VNbCa₂O₆ [#14]; r2SCAN+U; V/N: 11.6 Å³/atom
Zn₄AuTa [#191]; SevenNet-0 (machine-learned potential); V/N: 15.5 Å³/atom
C₁₀H₄Sb₂S₂ [#14]; r2SCAN+D4; V/N: 15.0 Å³/atom
ZnAgLaSr [#99]; r2SCAN; V/N: 28.4 Å³/atom
corundum-type vanadium(III) oxide [#167]; PET-OMat-S (machine-learned potential); V/N: 10.7 Å³/atom [measured: volume = 9.86 Å³/atom (diffraction)]
Ta₂BiInO₈ [#2]; vdW-DF3-opt1; V/N: 12.7 Å³/atom
YGe₃ [#63], at 6 GPa; HSE06; V/N: 19.2 Å³/atom
Al₇As₅Sb₂ [#119]; AM05; V/N: 24.7 Å³/atom
MoV₄Zr [#216]; PBEsol; V/N: 14.9 Å³/atom
Ba4PbMo5O10F20 [P1]; r2SCAN; V/N: 14.6 Å³/atom
TlHf3V8O24 [P1]; HSE06; V/N: 14.2 Å³/atom
powellite (calcium molybdate); LDA; V/N: 12.1 Å³/atom [measured: volume = 12.98 Å³/atom (diffraction)]